hybrid DFT (HSE06) run on rocksalt lead(II) selenide (No. 225), at 6 GPa finished: lattice parameter a = 5.978 angstrom, ρ = 8.899 g/cm³, mean nearest-neighbor separation = 2.989 angstrom, min. Pb–1NN distance = 2.989 angstrom, distance from Pb to its farthest first-shell neighbor = 2.989 angstrom, (V − V0)/V0 = -9.129 %; vs expt.: PbSe (clausthalite, Fm-3m) at ambient pressure: density = 8.1 g/cm³ (288 K); PbSe (halite, Fm-3m) at ambient pressure: a = 6.124 Å (298 K)
DFT (r2SCAN) run on NiCu (No. 12) finished: lattice parameter a = 4.293 angstrom, b-axis length = 2.477 angstrom, c-axis lattice parameter = 4.324 angstrom, ρ = 9.361 g/cm³, mean nearest-neighbor separation = 2.477 angstrom, mean bond length at the Cu site for 12-fold coordination = 2.484 angstrom
DFT (r2SCAN) run on NiV₂Se₄ (No. 12) finished: lattice parameter a = 12.92 angstrom, b-axis length = 3.393 angstrom, c-axis lattice parameter = 6.171 angstrom, ρ = 6.575 g/cm³, mean nearest-neighbor separation = 2.441 angstrom, interaxial angle β in the conventional cell = 117.2 degrees; vs expt.: a = 12.939, b = 3.437, c = 6.142 Å (diffraction, on the paper's own axes)
DFT (r2SCAN) run on Ni₄V₂Ge₅ (No. 72), -1% uniaxial strain along [100] finished: lattice parameter a = 6.912 angstrom, b-axis length = 17.04 angstrom, c-axis lattice parameter = 5.067 angstrom, ρ = 7.790 g/cm³, mean nearest-neighbor separation = 2.396 angstrom, min. Ge–1NN distance = 2.337 angstrom